Calculated properties

r2SCAN+rVV10 gives orthorhombic As2 In1 K3 (Ibam) an average volume per atom of 33 Å3/atom.

r2SCAN gives Ba2Au6InSi (R-3m) a Ba 5p electron count per atom (filled states) of 6.0, an occupied Ba 5p band center relative to the Fermi level of -14.25 eV, an Au 5d electron count per atom (filled states) of 9.7, an occupied Au 5d band center relative to the Fermi level of -4.81 eV, an In 5s electron count per atom (filled states) of 1.4 and an occupied In 5s band center relative to the Fermi level of -6.47 eV.

r2SCAN gives zinc-blende gallium mononitride (F-43m) an α<sub>e</sub> of 0.420, a binding energy of the electron polaron of 38 meV, a m*<sub>pol</sub> (electron) of 0.19 m₀, a Fröhlich coupling constant α for holes of 0.960, a polaron binding energy for holes of 88 meV and a polaronic hole mass of 1.2 m₀.

r2SCAN predicts that cubic dipotassium dodecahydrododecaborate (Fm-3) (300 K) has a cubic anharmonic force as a percentage of the harmonic force at classical thermal displacements of 16.

HSE06 gives hexagonal gadolinium(III) hydride (P6<sub>3</sub>/mmc) (under biaxial strain of +2% in the (0001) plane, other dimensions fixed) a calculated E<sub>gap</sub> of 0.0 eV. In the lab, GdH3 (P-3c1) shows an optical gap of 2.55 eV (at an unstated temperature, by optical transmission, on a film).

LDA gives rhombohedral Cd3 Mg1 S1 Te3(11-20) surface (R3m) (8.9 Å thick film) (remark: doubtful: it includes the strain energy of another functional's geometry) a surface formation energy of 0.4 J/m^2.

r2SCAN predicts that rhombohedral P3 Y4(01-18) surface (R-3m) has an electron work function of 3.3 eV.

r2SCAN gives rhombohedral Cu8 Li3 Y1 (R3m) a mass per unit volume of 6.05 g/cm^3, a formation energy with respect to competing phases of 15 meV/atom, a cohesive energy E<sub>c</sub> of 3.43 eV/atom and a N(E<sub>F</sub>) of 0.39 per eV per atom.

r2SCAN+rVV10 predicts that a neutral vacant Cu site (Va<sub>Cu</sub>) in orthorhombic copper metagermanate (copper chemical potential at its upper limit) has a ΔE<sub>f</sub> of 3.5 eV.

r2SCAN+rVV10 with HSE06 band edges gives a Sr atom occupying an Ag lattice site (Sr<sub>Ag</sub>) in tetragonal Ag1 Cu2 Nb1 Se4 (P-42m) (at the allowed chemical potentials that minimize its formation energy) a defect formation energy of the +1 charge state for E<sub>F</sub> at the valence band edge of 1.13 eV, a defect formation energy of the 0 charge state for E<sub>F</sub> at the valence band edge of 2.73 eV and a defect formation energy of the -1 charge state for E<sub>F</sub> at the valence band edge of 5.12 eV.

r2SCAN predicts that tetragonal Hf4 Ti1 Zn5 (P4/mmm) has an orbital-resolved DOS at E<sub>F</sub> for Hf 5d (eV⁻¹ per Hf atom) of 0.38, an orbital-resolved DOS at E<sub>F</sub> for Ti 3d (eV⁻¹ per Ti atom) of 0.45 and an orbital-resolved DOS at E<sub>F</sub> for Zn 3d (eV⁻¹ per Zn atom) of 0.007.

Meep, on r2SCAN gives BaMgPb (P4/nmm) a 365 nm extinction ratio as a wire-grid polarizer of 30.2 dB and a wire grid polarizer transmission (365 nm) of 68 %.

r2SCAN gives monoclinic Cu2 H2 Na1 O10 Se2 (C2/m) a mean onsite force constant of the sodium atoms of 24 N/m, a mean onsite force constant of the copper atoms of 303 N/m, a mean onsite force constant of the hydrogen atoms of 255 N/m, a mean onsite force constant of the selenium atoms of 882 N/m and a mean onsite force constant of the oxygen atoms of 289 N/m.

r2SCAN gives La3CoNi (C2/m) an absolute value of the nuclear quadrupole coupling constant of nickel of 17.7 MHz and a Ni NQR frequency ν<sub>NQR</sub> (highest line) of 9.76 MHz.

PET-OMAD-S (machine-learned potential) gives AgLaF4 (P4/mmm) a G<sub>Hill</sub> of 100.8 GPa, a VRH Young's modulus of 251.5 GPa, an elastic stiffness coefficient c<sub>11</sub> of 277.0 GPa, an elastic stiffness coefficient c<sub>12</sub> of 97.87 GPa, an elastic stiffness coefficient c<sub>13</sub> of 92.58 GPa and an elastic stiffness coefficient c<sub>33</sub> of 385.9 GPa.

HSE06 + spin-orbit coupling gives monoclinic Se5 Sr6 (C2/m) an intrinsic conductivity per unit relaxation time (σ/τ) along the best-conducting principal axis at T = 600 K of 0.023 ×10¹⁸ per Ω m s, an intrinsic conductivity per unit relaxation time (σ/τ) along the best-conducting principal axis at T = 900 K of 0.34 ×10¹⁸ per Ω m s, an undoped σ/τ along the second-best conducting axis at 600 K of 0.021 ×10¹⁸ per Ω m s, an undoped σ/τ along the second-best conducting axis at 900 K of 0.33 ×10¹⁸ per Ω m s, an intrinsic conductivity per relaxation time σ/τ at 600 K along the least conductive axis of 0.018 ×10¹⁸ per Ω m s and an intrinsic conductivity per relaxation time σ/τ at 900 K along the least conductive axis of 0.27 ×10¹⁸ per Ω m s.